HSE06 + SOC gives ZnTe/MgSe1−xTex (x = 0.6875), coherently strained to (001)-oriented ZnTe a conduction band step from ZnTe to MgSe0.3125Te0.6875 of -0.00675 eV, a calculated band gap of ZnTe of 1.99 eV and a calculated band gap of MgSe0.3125Te0.6875 of 2.69 eV.

r2SCAN+rVV10 with HSE06 band edges gives a Li interstitial in rocksalt strontium monoselenide in Fm-3m, #225 (at the chemical potential limit most favorable to the defect) a defect formation energy ΔHD,q (q = +1, EF = EV) of -1.84 eV and a defect formation energy ΔHD,q (q = 0, EF = EV) of 1.18 eV.

r2SCAN shifted to the HSE06 gap + SOC predicts that ThPo2 in P-3m1, #164 has a calculated excess of the optical onset over the energy gap of 0.32 eV, a direct optical absorption onset E_onset at 10 μm⁻¹ of 1.54 eV, a direct absorption coefficient at 589 nm of 30 per μm and a limiting efficiency of a 0.5-micrometre-thick solar cell based on the direct absorption spectrum of 21.8 %.

r2SCAN gives the alpha-hafnium metal (10-10) surface (Hf-terminated, with Hf beneath) an outward relaxation of surface Hf atoms relative to the slab center of -0.10 Å.

r2SCAN and r2SCAN+rVV10 gives Sb6O5F8 in P1, #1 (remark: signs depend on the cell's orientation) an EO coefficient r51 of -10.3 pm/V, an EO coefficient r33 of -6.24 pm/V, an EO coefficient r11 of -5.93 pm/V, an EO coefficient r42 of -2.64 pm/V, an EO coefficient r61 of -2.44 pm/V and an EO coefficient r23 of -2.41 pm/V.

r2SCAN+U+rVV10 gives CsMn2PuBr8 in R-3 an E_hull of 85 meV atom⁻¹, a mass per unit volume of 4.62 g cm⁻³ and a ΔHf (incl. SOC) of -1.549 eV atom⁻¹.

r2SCAN0 gives Sn8Ge7VF48 in Fmmm an atomic volume of 17.9 A^3/atom.

r2SCAN gives InCuNiTi in F-43m, #216 a dNN(Ni–In) of 2.65 Å, a dNN(Ti–Cu) of 2.65 Å and a dNN(Ti–Ni) of 2.65 Å.

r2SCAN gives the NiTi4C2 (130) surface in Cmcm, #63 (TiNi-terminated, with 2 Ti beneath) a direction-averaged surface stress (tensile positive) of 2.2 N/m.

r2SCAN gives MoTaC in P3m1, #156 an imaginary part of the dielectric constant due to interband transitions at 0.5 eV of 6.8, an imaginary part of the dielectric constant due to interband transitions at 0.75 eV of 15, an imaginary part of the dielectric constant due to interband transitions at 1 eV of 24, an imaginary part of the dielectric constant due to interband transitions at 1.25 eV of 29, an imaginary part of the dielectric constant due to interband transitions at 1.5 eV of 39 and an imaginary part of the dielectric constant due to interband transitions at 2 eV of 22.

rVV10 gives tetragonal trinickel phosphide a unit-cell parameter a of 9.015 Å and a lattice constant c of 4.406 Å. Measurements on it find a = 8.954, c = 4.386 Å (tI32).

r2SCAN+rVV10 with HSE06 band edges predicts that an I-site vacancy in Rb2SeI2Cl4 in I4/m, #87 (atomic chemical potentials pinned by the products of host decomposition) has a midgap formation energy of 0.70 eV.

r2SCAN+rVV10 gives Pm-3m MgPd(100) on P4mm BaTiO3(100) (remark: this method failed a lab check: work of separation) a work of separation W_sep of 1.55 J m-2.

r2SCAN predicts that Ca2Ba3Ge2N6 in C2/c, #15 has an ε_inf of 5.50, an ionic permittivity of 14.2, an optical index n of 2.35, a birefringence magnitude of 0.043, a reflectance R (hν < Eg) of 0.162 and an electronic part of the polarisability (αel) of 33.9 Å³ per formula unit.

r2SCAN+rVV10 with HSE06 band edges predicts that a H interstitial in barium hexachloroplatinate(IV) in C2/c, #15 has a N_unpaired (q = +1) of 0.00, a N_unpaired (q = 0) of 1 and a N_unpaired (q = -1) of 0.00.

r2SCAN+rVV10 predicts that MoWSe2S2 in P3m1, #156 has a me* of 0.64 m₀.

HSE06 predicts that AlZnAgSc in F-43m, #216 ((001) biaxial strain, ε = +3%) (remark: doubtful: the average over energy may be far from the value at the Fermi level itself, and can even change the other way) has a DOS within ~0.2 eV of EF of 0.294 states/eV per atom.

r2SCAN+U gives ZnCuSrF6 in C2, #5 a magnetization of 0.092 T.

r2SCAN gives the a-Hf0.6Mg0.4O1.6/4H-SiC interface (remark: a learned potential made the glass) a volumetric mass density of the gate dielectric of 7.27 g cm⁻³ and an insulator's high-frequency relative permittivity ε∞ of 3.67.

r2SCAN + SOC gives holes in BaAg2Hg2O4 in P4/nbm a maximum S²σ/τ at 300 K of 5.8 ×10¹⁰ W/(m K² s), a maximum S²σ/τ at 600 K of 16 ×10¹⁰ W/(m K² s) and a maximum S²σ/τ at 900 K of 26 ×10¹⁰ W/(m K² s).

HSE06 gives zirconium oxide in C2/m, #12 a calculated smallest direct gap of 6.162 eV. When ZrO2 (monoclinic, P21/c) is measured, the smallest direct gap is 5.3 eV (electron energy loss spectroscopy).

LDA predicts that LaCaSe2 in P4/mmm, #123 has an elastic stiffness c13 of 17.99 GPa, an elastic stiffness c33 of 174.8 GPa, an elastic stiffness c44 of 24.32 GPa, a Poisson's ratio νH in the Hill approximation of 0.261, a longitudinal wave speed cL in a polycrystal of 4.791 km/s and a shear sound speed (polycrystalline) of 2.724 km/s.

r2SCAN predicts that Ag4MgCa in F-43m, #216 has an E_f of -0.20 eV atom⁻¹.

PET-OMAD-S (machine-learned potential) predicts that SnZnTe2 in R-3m, #166 has an E_f of -0.22 eV atom⁻¹.

a dielectric-dependent hybrid + SOC gives SrxCa1−xSnO3 (x = 0.5)/YScO3, coherently strained to (001)-oriented SrTiO3 (remark: this method failed a lab check: barrier for electrons) a conduction band step from Sr0.5Ca0.5SnO3 to YScO3 of 2.738 eV.

r2SCAN predicts that the Ga6Mn2Hf3 (010) surface in Pmmn, #59 (HfGa4-terminated, with Ga beneath) has an electron work function of 4.42 eV.

r2SCAN+U gives Ba4MnSn3O12 in Im-3m (at 600 K) a frequency at which the normalised accumulated lattice thermal conductivity reaches 50% of 66 cm-1 and a frequency at which the normalised accumulated lattice thermal conductivity reaches 90% of 230 cm-1.

r2SCAN gives VW3P8 in Cm a n(V 3d) per atom summed over filled states of 4.1, a V 3d-band center vs. EF (occupied states) of -2.53 eV, a n(W 5d) per atom summed over filled states of 5.2, a W 5d-band center vs. EF (occupied states) of -3.88 eV, a n(P 3p) per atom summed over filled states of 3.4 and a P 3p-band center vs. EF (occupied states) of -4.80 eV.

r2SCAN+rVV10 gives Sn3K2Cl8 in C2/m, #12 a VB1–VB2 splitting of 0.06 eV.

HISS predicts that WRu in Pm-3m has a calculated band gap of 0.00 eV. When WRu (phase not stated) is measured, the band gap is 0 eV (a metal, no gap).

r2SCAN+rVV10 gives PaFr3Se4 in Cmmm, #65 an E_hull of 0.0 meV atom⁻¹, a mass per unit volume of 6.24 g cm⁻³ and a ΔHf (incl. SOC) of -1.489 eV atom⁻¹.

r2SCAN predicts that CaNaI3 in R3c, #161 has an ε∞ (r2SCAN) of 3.34.